Measured properties

According to lab measurements, Sm (α-Sm (rhombohedral), R-3m, hexagonal axes, 9 atoms per cell, 298 K, hexagonal cell) has a unit cell volume of 298.1 Å³.
In the laboratory, InAu3 (Pmmn, 8 atoms per cell, X-ray diffraction) shows a unit cell volume of 143.8 Å³.
According to lab measurements, C8H4O4Sn (C2, Z = 4, 293 K, diffraction) has a unit cell volume of 788.1 Å³.
In the laboratory, LiMn2O4 (Fd-3m, 56 atoms per cell, polycrystal, 298 K, X-ray diffraction) shows a unit cell volume of 561.8 Å³.
According to lab measurements, KSiH3 (Pnma, 20 atoms per cell, diffraction) has a unit cell volume of 325.2 Å³.
According to lab measurements, C12H12Cl4N2O2U (P-1, 33 atoms per cell, 298 K, diffraction) has a unit cell volume of 426.3 Å³.
According to lab measurements, Ca2AlF2Cl(SO4)2(H2O)4 (vlodavetsite, I4/m, 56 atoms per cell) has a unit cell volume of 629.7 Å³.
In the laboratory, ErSi2Os2 (I4/mmm, Z = 2, diffraction) shows a unit cell volume of 163.1 Å³.